The electron affinity of tin is 107 kJ/mol. What is the electron affinity of zinc? It is zero or negative, since the atom doesn't bind an extra electron. The electron affinity of the cerium atom is 58 kJ/mol. Yttrium has an electron affinity of 30 kJ/mol.